The element Ru has an atomic electron affinity of 1.05 eV. The atomic electron affinity of the Rh atom is 1.14 eV. The element Pd has an atomic electron affinity of 0.56 eV. The atomic electron affinity of the Ag atom is 1.30 eV. What is the atomic electron affinity of Cd? It is zero or negative, since the atom doesn't bind an extra electron. For In, the atomic electron affinity is 0.38 eV. The atomic electron affinity of Sn is 1.11 eV. Tables give the atomic electron affinity of Sb as 1.05 eV. In the gas phase, Te has an atomic electron affinity of 1.97 eV as a free atom. I has an atomic electron affinity of 3.06 eV.